Calculated properties

* ThGd2Si6 (P6/mmm): DFT (r2SCAN) volume per atom 20 Å3/atom
* CuAuCl2 (R3m), under 1.5 GPa: DFT (PBE) volume per atom 21 Å3/atom
* Hf5Co2O12 (C2/m): DFT (PBE) volume per atom 13 Å3/atom
* zinc-blende BeSe (F-43m), +1.2% uniaxial strain along [110]: MACE-MPA-0 (machine-learned potential) volume per atom 18 Å3/atom
* PdAg2Cl6 (Pnnm): DFT (r2SCAN) volume per atom 23 Å3/atom
* TiBe2O4 (I-42d): DFT (r2SCAN) volume per atom 9 Å3/atom
* NiAs-type chromium monoselenide: DFT (PBE) (remark: not the ground state) volume per atom 19 Å3/atom; vs observed: volume 17.97 Å³/atom (diffraction)
* monoclinic germanium monophosphide: r²SCAN+D4 volume per atom 22 Å3/atom; vs observed: volume 20.75 Å³/atom (90 K, diffraction)
* IrXeF7 (P1): r²SCAN+D4 volume per atom 17 Å3/atom
* Na2AlCrO4 (Pmc21): DFT (PBE) volume per atom 10 Å3/atom
* bcc metallic lithium: DFT (PBEsol) volume per atom 20 Å3/atom; vs observed: volume 21.63 Å³/atom (293 K, diffraction)
* Cs2Ag2ZrTe4 (C222): DFT (PBE) volume per atom 38 Å3/atom; vs observed: volume 35.74 Å³/atom (diffraction)